DFT results

tetragonal Ba1 Ir1 O4 Sr1 (I4mm), -1.5% uniaxial strain along [100]
functional: DFT (PBE)
average volume per atom: 15.1 Å^3/atom

cubic Nb3 Te4 (Pm-3m)
functional: DFT (PBEsol)
average volume per atom: 24.6 Å^3/atom
experiment: Nb3 Te4 (P63/m): volume 25.69 Å³/atom (diffraction)

Cs2RbGdCl6 (Fm-3m)
functional: r2SCAN meta-GGA
average volume per atom: 37.9 Å^3/atom

zinc-blende HgSe (F-43m)
functional: PET-OMAD-S (machine-learned potential)
average volume per atom: 28.8 Å^3/atom
experiment: volume 28.15 Å³/atom (diffraction)

AlB2-type ZrB2 (P6/mmm)
functional: r2SCAN meta-GGA
average volume per atom: 10.3 Å^3/atom
experiment: volume 10.18 Å³/atom (diffraction)

BaCuNpS3 (Cmcm)
functional: r2SCAN meta-GGA
average volume per atom: 24.2 Å^3/atom

trigonal F3 Ga1 K1 (P-3m1)
functional: r2SCAN+rVV10
average volume per atom: 19.0 Å^3/atom

trigonal Ba1 N1 Na3 Sr1 (P3m1)
functional: r2SCAN meta-GGA
average volume per atom: 35.7 Å^3/atom